Computed values

Crystal	Symmetry	Theory	Volume per atom [Å3/atom]	measured
Li2CN2	I4/mmm	PET-OMat-S (machine-learned potential)	11.9	volume = 11.78 Å³/atom (diffraction)
Li$_{3}$Ni$_{4}$O$_{8}$	P-1, #2	r2SCAN+U	8.9	-
Ca2BiI	C2/c	r2SCAN+rVV10	34.6	-
Li$_{3}$OsAl$_{2}$	P4/nmm, #129	r²SCAN	16.7	-